DFT results

BaPtZnIn (space group No. 160) | PET-OMAD-S (machine-learned potential) | compression modulus: 51 GPa
SrRu2AsP (space group No. 107) | DFT (r2SCAN) | compression modulus: 90 GPa
orthorhombic NaClO4 (space group Cmcm) | DFT (r2SCAN) | compression modulus: 26 GPa
Sc3Pt3Al8 (space group C2/m) | DFT (r2SCAN) | compression modulus: 121 GPa
SrCaPdGa (space group No. 38) | DFT (PBEsol) | compression modulus: 35 GPa
GdSb2 (space group Cmce) | r²SCAN+rVV10 | compression modulus: 64 GPa
KIrTeSe (space group C2/m) | MACE-MPA-0 (machine-learned potential) | compression modulus: 47 GPa
ZnIn2GeN4 (space group No. 7) | r²SCAN+rVV10 | compression modulus: 164 GPa
Sc5Ni4Ag (space group No. 123) | DFT (r2SCAN) | compression modulus: 108 GPa
LiSn4Se8 (space group No. 160) | DFT (r2SCAN) | compression modulus: 28 GPa
Fe5Co4Ge (space group No. 12) | DFT (r2SCAN) | compression modulus: 185 GPa
C4H6N2O4 (space group No. 2) | r²SCAN+rVV10 | compression modulus: 21 GPa
Sr2La4As3N2 (space group No. 139) | r²SCAN+rVV10 | compression modulus: 66 GPa
ZnAlAsS (space group No. 160) | DFT (r2SCAN) | compression modulus: 74 GPa
Ba2SrTaO6 (space group No. 14) | DFT (r2SCAN) | compression modulus: 103 GPa
Mg6AlSn (space group P4/mmm) | PET-OMat-S (machine-learned potential) | compression modulus: 41 GPa
ordered Mg0.2Zn0.8O (space group No. 156) | DFT (r2SCAN) | compression modulus: 145 GPa
MnIr2Zn (space group Fm-3m) | DFT (r2SCAN) | compression modulus: 232 GPa
Cs2RbGaOS2 (space group No. 14) | DFT (r2SCAN) | compression modulus: 17 GPa
Ag3Ga (space group No. 44) | DFT (r2SCAN) | compression modulus: 98 GPa
infinite-layer CaCuO2 | r²SCAN+U | compression modulus: 136 GPa; vs expt.: bulk modulus 96 GPa
KAlSe2 (space group No. 166) | PET-OMat-S (machine-learned potential) | compression modulus: 43 GPa
AgCrSnSe4 (space group Imma) | DFT (r2SCAN) | compression modulus: 65 GPa
Pt10In3Sn3 (space group No. 160) | DFT (r2SCAN) | compression modulus: 149 GPa
Ba8SrPd4 (space group No. 12) | DFT (r2SCAN) | compression modulus: 16 GPa
Ag3AlS4 (space group No. 121) | MACE-MPA-0 (machine-learned potential) | compression modulus: 63 GPa
delafossite CuFeO2 | r²SCAN+U+rVV10 | compression modulus: 165 GPa; vs expt.: bulk modulus 148 GPa (powder, high-pressure X-ray diffraction)
SrCu3Se3 (space group No. 148) | DFT (r2SCAN) | compression modulus: 54 GPa
NaCl-type RbBr | DFT (r2SCAN) | compression modulus: 14 GPa; vs expt.: bulk modulus 13 GPa (polycrystal, 298 K)
SrPt6B2 (space group No. 191) | DFT (r2SCAN) | compression modulus: 172 GPa
PdPtGa2 (space group No. 4) | DFT (r2SCAN) | compression modulus: 167 GPa
Sr2Pd6AlP (space group No. 166) | DFT (r2SCAN) | compression modulus: 94 GPa